Calculations on GeO5SrV (C2/c) with r2SCAN+U yield an elastic shear modulus of 40.2 GPa, a Young's modulus E of 109 GPa, a Poisson coefficient of 0.36, a volumetric mass density of 4.84 g/cm3, a hydrostatic bulk modulus of 127 GPa and an elastic anisotropy index Aᵁ of 15.

With r²SCAN, we obtain for Si6Ta3V7 (P-62m) a zz component of the Ta electric-field-gradient tensor in its principal axis system of 6.63 ×10²¹ V/m², an asymmetry parameter η of the Ta EFG tensor of 0.33, a magnitude of the Ta quadrupole coupling constant of 508 MHz and a highest pure quadrupole resonance frequency of tantalum of 108 MHz.

With r2SCAN+rVV10, we obtain for amorphous C21H9N27Si43 (2.429 g/cc) (remark: a learned potential made the glass) a harmonic vibrational heat capacity per unit mass at 100 K of 0.178 J g⁻¹ K⁻¹, a harmonic vibrational heat capacity per unit mass at 150 K of 0.348 J g⁻¹ K⁻¹, a harmonic vibrational heat capacity per unit mass at 200 K of 0.507 J g⁻¹ K⁻¹, a harmonic vibrational heat capacity per unit mass at 250 K of 0.646 J g⁻¹ K⁻¹, a harmonic vibrational heat capacity per unit mass at 300 K of 0.762 J g⁻¹ K⁻¹ and a harmonic vibrational heat capacity per unit mass at 400 K of 0.930 J g⁻¹ K⁻¹.

With r2SCAN+U, we obtain for KMnPO3F3 (P21/c) an effective density of states at the valence band edge at 300 K of 1e+20 cm⁻³, a valence-band separation Ev1 − Ev2 within the VBM spin channel of 0.00 eV and an energy offset to the valence-band maximum of the other spin channel of 1.13 eV.

Calculations on InPt2SbTi2 (I-42d) with r²SCAN yield an incompressibility of 147 GPa.

Calculations on the 119Sn Mössbauer spectrum of Ba3SnTeS4 (Cmcm) with r2SCAN+rVV10 yield a Sn IS vs. CaSnO3 or SnO2 of 1.19 mm/s, a quadrupolar splitting for Sn of -0.15 mm/s, a zz component of the Sn electric-field-gradient tensor in its principal axis system of 1.75 ×10²¹ V/m² and an asymmetry parameter η of the Sn EFG tensor of 0.53.

With r2SCAN + SOC, we obtain for C24H20Mn3N10O10 (P-1) a μ₀M_spin of 0.09 T.

Calculations on an In4La(103) slab (Imma) with r²SCAN yield a work function φ of 3.9 eV.

With r2SCAN+rVV10, we obtain for Rb2KTlBr4 (P2/m) a splitting of the top two valence bands of 0.75 eV.

Calculations on an AuInNi(011) slab (Imma) with r²SCAN (remark: on (011), O next to In, H to Ni) yield a H2O dissociation barrier relative to the adsorbed molecule at the r2SCAN level of 0.92 eV, a r2SCAN H2O(g) dissociative chemisorption barrier of 0.45 eV and a H2O dissociation TS energy (r2SCAN) of 0.454 eV.

Calculations on CrO4Pa (Pbcn) with r2SCAN+U yield an energy above the convex hull of 0.0 meV per atom, a volumetric mass density of 7.70 g/cm3 and a formation enthalpy with spin-orbit coupling of -3.322 eV/atom.

With r2SCAN+U, we obtain for GeNiO6Te (P-31c) a calculated bandgap energy of 2.9 eV.

Calculations on CdO4Rh2 (Fd-3m) with r²SCAN yield a Fröhlich polaron constant α of conduction electrons of 0.564, an electron polaron binding energy Ep of 30 meV, a polaronic electron mass of 0.65 m_0, a Fröhlich α (holes) of 1.23, a polaronic binding energy of a hole of 66 meV and a polaron effective mass mp* (holes) of 3.5 m_0.

Calculations on AgBr4CsRb (Cmcm) with r2SCAN+rVV10 yield an average volume per atom of 35 Å3/atom.

With r²SCAN, we obtain for Ag on top of InAlP2(001) an interface energy per unit area of 0.81 J m-2.

With HSE06, we obtain for CaMgO2 (Pmmn) a calculated direct gap Eg^dir of 5.95 eV and a calculated Eg^SOC of 5.95 eV.

Calculations on Al2Mn3Zr (P4/mmm) with r²SCAN yield a formation energy of -0.2 eV/atom.

Calculations on B19 VPt (Pmma) with r²SCAN yield an axial strain εa (%) at a volume strain of 1% of 0.34, a percentage b-axis strain at 1% volumetric strain of 0.34 and a linear strain along c (%) per 1% increase in volume of 0.33.

With r²SCAN, we obtain for AlAu6CuSr2 (C2/m) a DOS at EF with SOC of 0.37 per eV per atom.

Calculations on CoO5Te2 (Pnma) with r2SCAN+U yield an electron effective mass m* of 1.60 m_0.

With HSE06, we obtain for W substituting for Sb in lithium hexafluoroantimonate (LiSbF6) (R-3) a trap level Et − Ev (0/1+) of 4.91 eV and a trap depth Ec − Et (0/1+) of 2.86 eV.

As measured, Ba2MnO3 (Cc) at ambient pressure has a volume of 17.88 Å³/atom (diffraction). With rigid-ion Morse (force field), we obtain for Ba2MnO3 (P-3m1) (at p = 8 GPa) an average volume per atom of 16 Å3/atom.

Calculations on C12H15ClN2O5 (P-1) with r2SCAN+rVV10 yield a nearest-neighbour C–Cl distance of 1.73 angstrom.

With r²SCAN, we obtain for B2Fe2Y (P-1) an average net Bader charge per Y atom of 1.69 e, an average net Bader charge per Fe atom of 0.07 e and an average net Bader charge per B atom of -0.91 e.